Calculated properties

Crystal; Symmetry; System; Functional; Remark; Result; expt.
WCrB; No. 62; -; r²SCAN; -; "N_5d(EF) of W in states/(eV·W atom) 0.55; N_3d(EF) of Cr in states/(eV·Cr atom) 1.10; N_2p(EF) of B in states/(eV·B atom) 0.084"; -
NaRhS2; No. 164; -; PET-MAD-S 1.6 (machine-learned potential); -; lowest optical phonon frequency at Γ (imaginary shown as negative) 138.1 1/cm; -
Ca3MnNiO6; R-3c; neutral Mn vacancy, 44-atom cell, from the pure elements; r²SCAN; not the ground state; defect formation energy 9.40 eV; -
Sr2ZnO3; No. 62; -; HSE; -; theoretical electronic band gap 4.29 eV; -
Hf2ZrNi2Pd2Sb4; Pm; -; r²SCAN; -; "principal component of the electric field gradient at the zirconium site -2.39 ×10²¹ V/m²; Zr quadrupolar asymmetry parameter ηQ 0.43; absolute value of the nuclear quadrupole coupling constant of zirconium 10.2 MHz; max. NQR freq. (Zr) 2.95 MHz"; -
MoRuP; No. 189; in the unit cell of ZrRuP; HSE; -; theoretical electronic band gap 0.00 eV; unstrained MoRuP (Pnma): band gap = 0 eV (a metal, no gap)
Li2MnSnSe4; No. 82; ε_biax = -1.5% in the (110) plane; PET-OMat-S (machine-learned potential); -; volume per atom 25.6 Å³/atom; -
ordered SnS0.25Se0.75; No. 166; -; HSE; -; formation energy per atom -0.38 eV per atom; -